Simulation summary

Calculations on rock-salt TaC [Fm-3m] (at 2 GPa) with PET-OMAD-S (machine-learned potential) yield a V/N of 10.9 Å³/atom. Measurements on TaC (Fm-3m) at ambient pressure find a volume of 11.04 Å³/atom (diffraction).
With r²SCAN+rVV10, we obtain for Ruddlesden–Popper Cs2PbBr4 a V/N of 43.8 Å³/atom.
With LAK, we obtain for rhombohedral perovskite KNbO3 a V/N of 13.4 Å³/atom. In experiments on KNbO3 (P4mm), the volume is 12.98 Å³/atom (diffraction).
Calculations on Gd3Yb3Tl2N [R3m] with DFT (r2SCAN) yield a V/N of 25.8 Å³/atom.
Calculations on Cu3Au-type Ni3Sn with DFT (LDA) yield a V/N of 12.0 Å³/atom. Measurements on it find a volume of 13.03 Å³/atom (diffraction).
Calculations on half-Heusler ScNiSb [F-43m] (-2.4% uniaxial strain along [001]) with WC yield a V/N of 18.1 Å³/atom.
Calculations on elpasolite Na2LiAlH6 with DFT-PBE yield a V/N of 9.9 Å³/atom.
Calculations on fluorite-type SrCl2 [Fm-3m] with DFT (LDA) yield a V/N of 26.2 Å³/atom. As measured, it has a volume of 28.30 Å³/atom (diffraction).
Calculations on alpha-Ti [P63/mmc] with DFT-PBEsol yield a V/N of 16.7 Å³/atom. Experimentally, Ti (P63/mmc) has a volume of 17.66 Å³/atom (diffraction).
With DFT (r2SCAN), we obtain for TiHfCP [P4/mmm] a V/N of 14.3 Å³/atom.
Calculations on FeCo [P63/mmc] with DFT-PBE yield a V/N of 11.4 Å³/atom. In experiments on FeCo (Pm-3m), the volume is 11.66 Å³/atom (diffraction).
With DFT-PBE, we obtain for fluorite-type LuH2 [Fm-3m] a V/N of 10.5 Å³/atom. Experimentally, LuH2 (Fm-3m) has a volume of 10.62 Å³/atom (diffraction).
Calculations on cubic ZnSe (-1% biaxial strain in the (001) plane) with AM05 yield a V/N of 23.0 Å³/atom. In the lab, unstrained ZnSe (F-43m) shows a volume of 22.76 Å³/atom (diffraction).
With hybrid DFT (HSE06), we obtain for ThCdSbN [P4/nmm] a V/N of 22.6 Å³/atom.
Calculations on KScSn2O6 [C2/m] with DFT (r2SCAN) yield a V/N of 14.8 Å³/atom.
Calculations on Ra5Ge3 [I4/mcm] with DFT (r2SCAN) yield a V/N of 41.7 Å³/atom.
Calculations on K2NiF6 [Fm-3m] with r²SCAN+rVV10 yield a V/N of 13.9 Å³/atom.
Calculations on Li3La3TlIn2 [P-62m] with DFT (r2SCAN) yield a V/N of 27.7 Å³/atom.
Calculations on KNi2Te2 [I4/mmm] with r²SCAN+rVV10 yield a V/N of 23.4 Å³/atom.
With DFT (r2SCAN), we obtain for ZnO [P42/mnm] a V/N of 12.4 Å³/atom. As measured, ZnO (P63mc) has a volume of 11.80 Å³/atom (diffraction).
With PBE+D3, we obtain for Ge2SiC [P-4m2] (-3% uniaxial strain along [001]) a V/N of 16.5 Å³/atom.
Calculations on SrLuO2F [P-3m1] with DFT (r2SCAN) yield a V/N of 14.4 Å³/atom.
Calculations on SrSiAs2 [I-42d] with DFT (r2SCAN) yield a V/N of 25.5 Å³/atom.
Calculations on Ba5Tl2In3Pb [P-6m2] with DFT (r2SCAN) yield a V/N of 36.7 Å³/atom.